We ran rev-vdW-DF2 on Pb3GeTe4 (R-3m) and found that its density is 7.67 g/cc and its energy above the convex hull of competing phases is 22 meV atom⁻¹. When tetragonal BiCoO3 (P4mm, no. 99) is calculated with r²SCAN, the calculated band gap is 1.60 eV. As measured, it has a band gap of 1.7 eV (tetragonal perovskite, powder, soft X-ray emission and absorption). We ran r²SCAN on rhombohedral CaYAs2 (R-3m, no. 166) and found that its total magnetic moment per atom is 0.00 μ_B/atom. When aluminum replacing silicon in rhombohedral ZnSiN2 (R3m, no. 160) (1 of 7 replaced) is calculated with PBEsol, the lattice constant a is 3.056 Å, the c-axis lattice parameter is 15.52 Å, the d_avg (doped site to nearest atom) is 1.795 Å and the relative change in volume per atom is 0.386 %. When orthorhombic ZrTa2Si6 (C222, no. 21) is calculated with r²SCAN, the calculated band gap is 0.00 eV. When wurtzite LiBr (P63mc, no. 186) is calculated with PET-OMat-S (machine-learned potential), the lowest Γ-point phonon frequency excluding acoustic modes (imaginary reported as negative) is 46.66 cm⁻¹. When cubic Cs2ZrI6 (Fm-3m, no. 225) is calculated with r²SCAN, the r2SCAN electronic dielectric constant is 4.22. We ran HSE06 on Sr2TeI2 (R-3m) and found that its calculated band gap is 3.58 eV.